First-principles data

[DD-RSH-CAM with spin-orbit coupling] PbBrCl3 (space group P21/m): computed bandgap = 3.8 eV
[PW91] In3PAs2 (space group P3m1), (11-20) surface, 8.5 Å film: computed bandgap = 1.0 eV; vs measured: bulk In3PAs2 (alloy, F-43m): band gap 0.7 eV (0 K, transmission edge and photoluminescence)
[HSE03] AlN (space group Fm-3m): computed bandgap = 5.5 eV; vs measured: AlN (phase not stated): band gap 6.0 eV (gate dielectric)
[HSE06@PBE] MgNaBO3 (space group C2/c, #15), +1% uniaxial strain along [100]: computed bandgap = 5.3 eV